Laboratory data

By experiment, one obtains for Ce2TeO2 (I4/mmm, 10 atoms per cell, X-ray diffraction) a unit cell volume of 215.7 Å³.
By experiment, one obtains for HfH14C6N2O2F4 (C2/c, Z = 4, 100 K, diffraction) a unit cell volume of 1128 Å³.
By experiment, one obtains for HoPdBi (F-43m, 12 atoms per cell, 300 K, powder X-ray diffraction) a unit cell volume of 287.7 Å³.
Measurements on ZrCuSiAs (P4/nmm, 8 atoms per cell) yield a unit cell volume of 129.2 Å³.
Measurements on C11H5F4NO (P-1, 44 atoms per cell, 93 K, diffraction) yield a unit cell volume of 456.5 Å³.
Measurements on CeB6 (Pm-3m, Z = 1, diffraction) yield a unit cell volume of 70.39 Å³.
By experiment, one obtains for YbOCl (P4/nmm, Z = 2, powder, Guinier XRD) a unit cell volume of 97.24 Å³.
By experiment, one obtains for SrAu2O4 (I41/a, 28 atoms per cell, powder X-ray diffraction) a unit cell volume of 388.8 Å³.
Measurements on HoH2 (fcc, Fm-3m, Z = 4) yield a unit cell volume of 137.8 Å³.
Measurements on Pb5(AsO3)3Cl (finnemanite, P63/m, 36 atoms per cell, single crystal, X-ray rotation method) yield a unit cell volume of 633.4 Å³.
By experiment, one obtains for LiInMo2O8 (P21/c, Z = 4, diffraction) a unit cell volume of 706.9 Å³.
Measurements on MnPtSb (F-43m, Z = 4, single crystal) yield a unit cell volume of 238.3 Å³.
By experiment, one obtains for SiH14C6N2O2 (P-1, Z = 2, 194 K, diffraction) a unit cell volume of 505.8 Å³.
By experiment, one obtains for ScBe5 (CaCu5 type, P6/mmm, Z = 1) a unit cell volume of 62.75 Å³.
By experiment, one obtains for C18H12F4MnN2O6 (P-1, Z = 1, 291 K, diffraction) a unit cell volume of 461.3 Å³.
Measurements on Co2B (I4/mcm, 12 atoms per cell) yield a unit cell volume of 106 Å³.